| Crystal | Symmetry | Method | εs | lab value |
|---|---|---|---|---|
| rock-salt lithium chloride | - | GGA-PBEsol | 11.4 | static permittivity = 11.95 (tabulated) |
| Cs2TlGaF6 | Fm-3m | r²SCAN | 10.8 | - |
| IGZO (ZnInGaO4) | R3m | r²SCAN | 10.6 | - |
| thallous perrhenate (TlReO4) | P-4 | r²SCAN | 9.5 | - |